| formula | symmetry | system | method | remark | theoretical Eg [eV] | experiment |
|---|---|---|---|---|---|---|
| Ba3SnS4 | #160 | - | DD-RSH-CAM with spin-orbit coupling | - | 2.43 | - |
| KNbO2 | P63/mmc | start: r²SCAN | GW (G0W0 from r2SCAN) | - | 1.91 | - |
| Pb2DyTaO6 | Imm2 | - | HSE06 | 4f levels left out | 1.26 | - |
| NiFe2O2F4 | #136 | - | r2SCAN+U | - | 2.47 | - |
| SrAlSiH | #156 | -2.25% biaxial strain in the (0001) plane, other dimensions held | GW (G0W0 from PBE) | - | 1.05 | unstrained SrAlSiH (P3m1): optical gap 0.63 eV (at an unstated temperature, by optical absorption) |
| Al4TeSe2S | P3m1 | on the lattice of Ga4TeSe2S | GW (G0W0 from PBEsol) | - | 1.55 | - |
| AgNbO3 | Pmc21 | - | DD-r2SCANH with spin-orbit coupling | - | 3.41 | AgNbO3 (perovskite): band gap 2.7 eV (approximate value) |
| MoO2Cl2·H2O | Pmn21 | - | HSE06 | - | 3.49 | - |
| α-CsPbI3 | Pm-3m | - | HSE06 | - | 1.76 | - |
| L12 ScGa3 | #221 | - | PBE | - | 0.00 | band gap 0 eV (a metal, no gap) |
| cubic CdO2 | - | - | G0W0 with spin-orbit coupling | - | 3.61 | - |
| Ag2AlCrO4 | #166 | - | r2SCAN | - | 1.49 | - |
| B2NAs | P-4m2 | at 6 GPa | B3LYP | - | 1.53 | - |
| rock salt LiF | - | +2% biaxial strain in the (111) plane | PBEsol0 | - | 11.71 | unstrained LiF (Fm-3m): band gap 13.6 eV (direct) |
| Ruddlesden-Popper Sr2TiO4 | #139 | -1% uniaxial strain along [001] | PBE0 | - | 4.22 | unstrained Sr2TiO4 (I4/mmm): band gap 3.52 eV (powder, 295 K, diffuse reflectance) |
| InAlSb2 | #156 | - | PBE0@PBE | - | 1.76 | - |